Simulation summary

| formula | symmetry | lab value | method | result |
|---|---|---|---|---|
| CaBiCr₂O₈ | F222 | - | r2SCAN | T_C 141 K; T_ord (mean field) 187 K; Weiss constant θ 149 K; bandwidth of spin-wave excitations 448 meV |
| KCr₄O₈ | I4/m | Curie temperature = 180 K | r2SCAN | T_C 516 K; T_ord (mean field) 839 K; Weiss constant θ 839 K; bandwidth of spin-wave excitations 297 meV |
| ZnCr₂GeO₆ | R3 | - | r2SCAN+U | T_C 35 K; T_ord (mean field) 54 K; Weiss constant θ 54 K; bandwidth of spin-wave excitations 22 meV; spin-wave stiffness 16 meV Å²; exchange stiffness constant 0.40 pJ/m |
| Ga₂CrVO₆ | R3 | - | r2SCAN+U | T_C 51 K; T_ord (mean field) 80 K; Weiss constant θ 71 K; bandwidth of spin-wave excitations 37 meV; spin-wave stiffness 27 meV Å²; exchange stiffness constant 0.55 pJ/m |
| TiV₃O₈ | P1 | - | r2SCAN+U | T_C 68 K; T_ord (mean field) 127 K; Weiss constant θ 125 K; bandwidth of spin-wave excitations 122 meV; spin-wave stiffness 93 meV Å²; exchange stiffness constant 0.80 pJ/m |
| Ti₅Mn₄Ag | P4/mmm | - | r2SCAN | T_C 622 K; T_ord (mean field) 982 K; Weiss constant θ 970 K |
| Rb2KMgF6 | I4/m | - | r2SCAN | T_C 34 K; T_ord (mean field) 110 K; Weiss constant θ 107 K; bandwidth of spin-wave excitations 543 meV |
| VNiRhZn | P4mm | - | r2SCAN | T_C 424 K; T_ord (mean field) 603 K; Weiss constant θ 603 K; bandwidth of spin-wave excitations 248 meV |
| BaScV₂O₈ | P3̄m1 | - | r2SCAN | T_C 84 K; T_ord (mean field) 129 K; Weiss constant θ 128 K; bandwidth of spin-wave excitations 708 meV |
| Ca₃Ni₆Pd₂Pt | R3̄m | - | r2SCAN | T_C 229 K; T_ord (mean field) 315 K; Weiss constant θ 315 K; bandwidth of spin-wave excitations 510 meV |
| C₁₀H₁₈Cu₃N₄O₁₆P₄ | P1̄ | - | r2SCAN+rVV10 | T_C 12 K; T_ord (mean field) 37 K; Weiss constant θ -34 K; bandwidth of spin-wave excitations 26 meV |
| LaScZn₂ | Fm3̄m | - | r2SCAN | T_C 34 K; T_ord (mean field) 39 K; Weiss constant θ 39 K; bandwidth of spin-wave excitations 65 meV |